Computed values

SrRh2Ga2 (space group I4/mmm) by DFT-r2SCAN → permittivity at 633 nm (ε1) -7.1, permittivity at 633 nm (ε2) 18
BaMg2Sn2 (space group I4/mmm) by DFT-r2SCAN → mean interband ε2 from 800 to 2500 nm 13
CaCo2Ga3 (space group Cmcm) by DFT-r2SCAN → largest atomic moment 1.46 μB, magnetisation 0.00 T, size of the spin polarisation at Fermi level 0.00 %, lead of parallel spins over the best other order -18 meV per magnetic atom
In7PAs4Sb2 (space group P1), neutral As_i center, 28-atom cell by DFT-HSE06 → calculated widest gap near the Fermi level 0.264 eV, calculated gap between filled and empty levels 0.000 eV
Sc13Al2 (space group P-1) by DFT-r2SCAN → states at the Fermi level 0.98 per eV per atom
CaHfGeO5 (space group C2/c) by derived from the RPA on formation and cohesion (on r2SCAN's orbitals) → formation energy per O atom by the RPA -4.86 eV
La3PtCu (space group C2/m) by DFT-r2SCAN → mean Bader charge (La) 0.99 e, mean Bader charge (Pt) -1.88 e, mean Bader charge (Cu) -1.10 e
KBe4AlAsP3 (space group Imm2), (105) face by r2SCAN+rVV10 (remark: may be polar) → surface energy 0.75 J/m2
AsSAt (space group P21/m) by PET-MAD-S 1.6 (machine-learned potential) (remark: doubtful: it relaxed to a cell whose proportions differ from the given one's by over 8%; without LO-TO splitting) → highest zone-center phonon 356 cm-1
BaSr2CaTe4 (space group Cmmm) by PBEsol+D3(BJ)-ATM → bulk modulus 40 GPa
InGa6P7 (space group I-4m2) by DFT-r2SCAN → formation energy -0.48 eV/atom
ScPd6Tl (space group P4/mmm) by DFT-r2SCAN → electrons per atom (filled shells, Sc 3d) 1.7, band centre from the Fermi level (filled shells, Sc 3d) -2.49 eV, electrons per atom (filled shells, Pd 4d) 9.4, band centre from the Fermi level (filled shells, Pd 4d) -2.51 eV, electrons per atom (filled shells, Tl 6s) 1.4, band centre from the Fermi level (filled shells, Tl 6s) -6.67 eV
Pd7GaTe2 (space group I4/mmm) by DFT-r2SCAN → volume 17.7 Å³/atom
Tb2Pd2Pb (space group P4/mbm) by DFT-r2SCAN → states at Fermi level with spin-orbit coupling 0.53 per eV per atom
Sc3Ir (space group Pnma) by r2SCAN, quasi-harmonic to first order → mean linear thermal expansion at 300 K by r2SCAN 10.9 10⁻⁶/K, mean linear thermal expansion from 300 to 1000 K by r2SCAN 12.0 10⁻⁶/K, mean Grüneisen parameter at 300 K by r2SCAN 1.43, thermal pressure coefficient at 300 K by r2SCAN 2.66 MPa/K
Ge2SeS (space group Pmc21) by r2SCAN+rVV10 → bulk modulus 30 GPa
K3Ag3As2 (space group R-3m), H_i center, in the growth that favours it most by r2SCAN+rVV10 with HSE06 band edges → formation energy with Fermi level in mid gap 1.41 eV
HfB12 (space group Fm-3m) by DFT-r2SCAN → plasma frequency 6.79 eV, rms Fermi velocity 12.2 ×10⁵ m/s, resistivity times mean free path 13.0 ×10⁻¹⁶ Ω m²
Nd2Fe15Al2 (space group R-3m) by DFT-r2SCAN → field gradient Vzz (Al) 0.66 ×10²¹ V/m², field gradient's asymmetry (Al) 0.00, quadrupole coupling size (Al) 2.34 MHz, highest NQR line (Al) 0.702 MHz
In2Te (space group P-3m1) by PBEsol + spin-orbit coupling → plasma energy 5.1 eV, root mean square Fermi speed 0.95 ×10⁶ m/s, coupling weighted logarithmic mean phonon energy 6.6 meV, coupling weighted root mean square phonon energy 8.5 meV, lambda times mean square phonon energy 44 meV², phonon energy below which half of lambda lies 7.2 meV
AgBiOS (space group P4/nmm) by DFT-r2SCAN → bulk over shear modulus 2.62, longitudinal sound speed 3.92 km/s, transverse sound speed 1.97 km/s, mean sound speed 2.21 km/s, Debye temperature 252 K, minimum lattice thermal conductivity 0.64 W/(m K)
TiNbSnC (space group P-3m1) by SCAN+rVV10 → formation energy -0.69 eV/atom
Ga2AsS4 (space group P4/nnc) by r2SCAN shifted to the HSE06 gap → onset of direct absorption at 1 per μm 2.96 eV, calculated onset above band gap 0.12 eV, onset of direct absorption at 10 per μm 3.05 eV, direct absorption at 589 nm 0.00 per μm, efficiency of an ideal solar cell 0.5 μm thick by direct absorption 4.8 %
Na3Ag2SbO6 (space group C2/m) by DFT-r2SCAN → mean Bader charge (Na) 0.87 e, mean Bader charge (Ag) 0.90 e, mean Bader charge (Sb) 2.96 e, mean Bader charge (O) -1.23 e
CrTe5 (space group P2/m) by DFT-HSE06 → calculated band gap 0.00 eV
Ti3AlN (space group Cmcm) by DFT-r2SCAN → shear modulus 110 GPa, Young's modulus 268 GPa
SrLaCrO4 (space group I4mm) by DFT-HSE06 → sizes of the largest moments within atomic spheres (Cr) 2.36 μB [observed: SrLaCrO4 (tetragonal K2NiF4-type layered perovskite, I4/mmm): ordered moment = 2.25 μB (single crystal, for Cr, 4 K, single-crystal neutron diffraction)]
C15H13N3 (space group P-1) by r2SCAN+rVV10 → volume 9.3 Å³/atom
La3AlO6 (space group Cmc21), electrons by HSE06 + spin-orbit coupling → highest power factor over relaxation time (300 K) 8.0 ×10¹⁰ W/(m K² s), highest power factor over relaxation time (600 K) 14 ×10¹⁰ W/(m K² s), highest power factor over relaxation time (900 K) 16 ×10¹⁰ W/(m K² s)
K2SmYS4 (space group P2/m) by r2SCAN+rVV10 → electron mass (along b) 0.52 m_e, electron mass (along a) 0.54 m_e, electron mass (normal to the ab plane) 0.75 m_e
AgCoCr4Se8 (space group F-43m) by DFT-r2SCAN (remark: without LO-TO splitting) → highest zone-center phonon 277 cm-1
tetragonal PbTiO3 (space group P4mm), interstitial W by r2SCAN with HSE06 band edges (remark: further charges may be stable) → unpaired electrons (charge +6) 0.00, unpaired electrons (charge +5) 1, unpaired electrons (charge +3) 1, unpaired electrons (charge 0) 2